DFT results

Nd(SO₄)(OH) (neodymium hydroxide sulfate) [P2₁/c], calcium incorporated on the neodymium sublattice, in the growth that favours it most
functional: r²SCAN with HSE06 band edges
remark: further charges may be stable
formation energy with Fermi level at valence band top (charge 0): 1.88 eV
formation energy with Fermi level at valence band top (charge -1): 3.72 eV

Sn(101) (I4₁/amd)/TiN(100) (Fm-3m)
functional: r²SCAN+rVV10
work of separation: 0.951 J/m²
shortest distance across: 2.46 Å
contact potential: 1.22 eV

As₂Ca₂Ni [C2/m]
functional: r²SCAN
formation energy: -1.02 eV per atom

CuAlTe2 [Pm]
functional: HSE06
computed least direct gap: 1.56 eV
computed band gap with spin-orbit coupling: 1.30 eV
computed least direct gap with spin-orbit coupling: 1.35 eV
experimental value: CuAlTe2 (I-42d): band gap = 2.06 eV (approximate), band gap = 2.06 eV

SrTeO₃·H₂O [P2₁/c]
functional: r²SCAN+rVV10
elastic constant (C44): 12.2 GPa
elastic constant (C55): 23.9 GPa
elastic constant (C66): 10.3 GPa
elastic constant (C15): -2.3 GPa
elastic constant (C25): -5.6 GPa
elastic constant (C35): 6.0 GPa

HfZr5AlSb2 [Amm2]
functional: r²SCAN
lattice constant a: 3.988 Å
lattice constant b: 13.16 Å
lattice constant c: 7.591 Å
density: 7.545 g/cm³
mean distance to the nearest neighbour: 2.872 Å
mean distance from Al to its 6 nearest neighbours: 2.717 Å

Ba₄CaZn₅ [P4/mmm]
functional: r²SCAN
mean Bader charge (Ba): 1.03 e
mean Bader charge (Ca): 1.29 e
mean Bader charge (Zn): -1.08 e

Bi3O4F [C2/c]
functional: r²SCAN shifted to the HSE06 gap with spin–orbit coupling
onset of direct absorption at 1 per μm: 3.32 eV
computed onset above band gap: 0.03 eV
onset of direct absorption at 10 per μm: 3.93 eV
direct absorption at 589 nm: 0.00 per μm
efficiency of an ideal solar cell 0.5 μm thick by direct absorption: 2.1 %

Mg₂NiPd [Fm-3m]
functional: HSE06
remark: doubtful: it includes the strain energy of another functional's geometry
formation energy: -0.51 eV per atom

Ag₄BaPd₂(100) [I4/mmm], 10.5 Å film
functional: r²SCAN
mean distance to the nearest neighbour: 2.790 Å
distance between the film's outermost nuclei: 9.896 Å
shortest distance between two atoms: 2.645 Å

Fe₂Ge(01-12) [P-3m1]
functional: r²SCAN
work function: 4.54 eV

C6H6BrN5 [P21]
functional: r²SCAN+rVV10
mean Bader charge (C): 0.36 e
mean Bader charge (H): 0.27 e
mean Bader charge (N): -0.62 e
mean Bader charge (Br): -0.72 e